Laboratory data

formula & method & cell volume \\
\hline
AuSb2 (C2, Pa-3, Z = 4) & experiment & 295.1 Å³, or 24.60 Å³ per atom \\
HgS (zincblende, F-43m, 8 atoms per cell, 298 K) & experiment & 199.3 Å³, or 24.91 Å³ per atom \\
Mg3GaNi2 (Fd-3m, Z = 16, 293 K, diffraction) & experiment & 1516 Å³, or 15.80 Å³ per atom \\
Li2GaIr (Fm-3m, 16 atoms per cell, diffraction) & experiment & 220.2 Å³, or 13.76 Å³ per atom \\